Simulation summary

ZnSe (Cmc2_1)
functional: GGA-PBE
volume per atom: 23.6 A^3/atom
measured: ZnSe (F-43m): volume 22.76 Å³/atom (diffraction)

SnGe3O8 (Immm)
functional: rigid-ion Morse (force field)
ΔH_mix relative to SnO2 (P42/mnm) and GeO2 (P42/mnm): 32.85 meV/atom

K2CoS2 (Ibam)
functional: r²SCAN
crystallographic density Dx: 2.61 g cm⁻³
decomposition energy (negative if stable): -37 meV/atom
cohesion energy: 3.53 eV/atom

Ba2CuScO4 (P4/mmm)
functional: r²SCAN
computed band gap Eg: 2.37 eV

Mg2SbBr (P-6m2)
functional: GGA-PBEsol
volume per atom: 29.5 A^3/atom

PbMg(TeO3)2 (P-3m1)
functional: r²SCAN
computed band gap Eg: 3.13 eV

YbCu4In (F-43m)
functional: r²SCAN
magnetic moment per atom: 0.00 μ_B/atom

Li3MgPd2Si2 (R3m), wavelength: 633, thickness: 10
functional: PBEsol, from the optical spectrum
Drude plasma frequency: 6.95 eV

Ca3Hg4Po (R3m)
functional: r²SCAN
formation energy per atom: -0.76 eV/atom

ZrRu (Pm-3m), cell parameters taken from TiRu
functional: GGA-PBEsol
average nearest-neighbor distance: 2.637 angstrom
mean distance d_avg of the 8 nearest atoms from the Zr site: 2.637 angstrom

β-HgCrO4
functional: GGA-PBE
magnetic moment per atom: 0.00 μ_B/atom

CaGaSn (P6_3/mmc), wavelength: 300, thickness: 10
functional: PBEsol, for the best-conducting or the mean polarisation
lowest plasmon energy (best-conducting or mean polarization): 12.74 eV

Fe2PtSn (I4/mmm)
functional: r²SCAN
magnetic moment per atom: 0.00 μ_B/atom

BaSrCd4As4 (C2/m)
functional: GGA-PBE
volume per atom: 27.4 A^3/atom

Ba2GeSb4S10 (P42/mbc)
functional: r²SCAN+rVV10
remark: without LO-TO splitting
maximum zone-center phonon frequency (no LO-TO splitting): 402 1/cm

AgO (P4_2/mmc)
functional: HSE
volume per atom: 14.6 A^3/atom
measured: AgO (C2/c): volume 13.31 Å³/atom (diffraction)

Fe3Cr7O16 (P1)
functional: r²SCAN+U
magnetic moment per atom: 0.54 μ_B/atom

BaS (P63/mmc)
functional: r²SCAN
crystallographic density Dx: 4.27 g cm⁻³
cohesion energy: 4.89 eV/atom
measured: BaS (Fm-3m): density 4.25 g/cm³ (given as specific gravity), cohesive energy 218 kcal/mol

Sn(TeO3)2 (P2_1), wavelength: 1064
functional: crystal optics for second-harmonic generation (r²SCAN's bands, shifted to HSE06's gap)
spatial walk-off in the optimum phase-matching direction for SHG of 1064 nm light: 4.3 °
optical anisotropy Δn (1064 nm): 0.141
shortest phase-matched second-harmonic wavelength: 316 nm

RbLu2OF5 (P3m1)
functional: r²SCAN
crystallographic density Dx: 6.72 g cm⁻³
decomposition energy (negative if stable): 81 meV/atom
cohesion energy: 5.75 eV/atom

LiBa2Bi3 (I4mm)
functional: r²SCAN+rVV10
volume per atom: 34.2 A^3/atom

Tl2ICl (R-3m)
functional: r²SCAN+rVV10
magnetic moment per atom: 0.00 μ_B/atom

Sc2ZrNi4Si4 (Immm)
functional: GGA-PBE
formation energy per atom: -0.87 eV/atom

Ga2AlNAs2 (I-4m2), +2% isotropic strain within the (001) plane
functional: GGA-PBEsol
softest optical mode frequency at q = 0 (negative if unstable): 73.07 1/cm
Tr(κL)/3 at 300 K: 8.366 W/(m K)
lattice thermal conductivity perpendicular to the c axis at 300 K: 9.260 W/(m K)
isotopically pure lattice thermal conductivity κ_pure at 300 K, averaged over x, y and z: 8.410 W/(m K)

CaSeO4 (I4_1/a)
functional: HSE06+D3
computed band gap Eg: 6.04 eV

Na3VO3Se (R3c)
functional: HSE
computed band gap Eg: 4.08 eV

Rb2Bi2Cl5F3 (Amm2)
functional: HSE
computed minimum vertical gap between the valence and conduction bands: 5.03 eV

ZrV2O7 (R-3m)
functional: r²SCAN
remark: without LO-TO splitting
maximum zone-center phonon frequency (no LO-TO splitting): 1025 1/cm
measured: ZrV2O7 (Pa-3): highest zone-centre phonon 1023 cm⁻¹ (powder, 295 K, Raman)

HfSiO4 (I41/amd)
functional: PET-MAD-S 1.6+D3(BJ) (machine-learned potential)
Tr(κL)/3 at 300 K: 21.25 W/(m K)
lattice thermal conductivity perpendicular to the c axis at 300 K: 18.86 W/(m K)
lattice contribution to the c-axis thermal conductivity at 300 K: 26.01 W/(m K)
isotopically pure lattice thermal conductivity κ_pure at 300 K, averaged over x, y and z: 21.42 W/(m K)
measured: thermal conductivity 11 W/(m K) (polycrystal, 295 K), thermal conductivity 13.3 W/(m K) (polycrystal, 97.6% dense, 303 K, laser flash and hot disk)

CsRuHgAs (P4/nmm)
functional: GGA-PBEsol
crystallographic density Dx: 7.77 g cm⁻³
electronic density of states at the Fermi level N(EF): 0.54 per eV per atom

SrCd4 (I4/mmm)
functional: GGA-PBEsol
volume per atom: 25.8 A^3/atom

HoCd2Si2 (I4/mmm)
functional: r²SCAN
remark: 4f moments left out
magnetic moment per atom: 0.00 μ_B/atom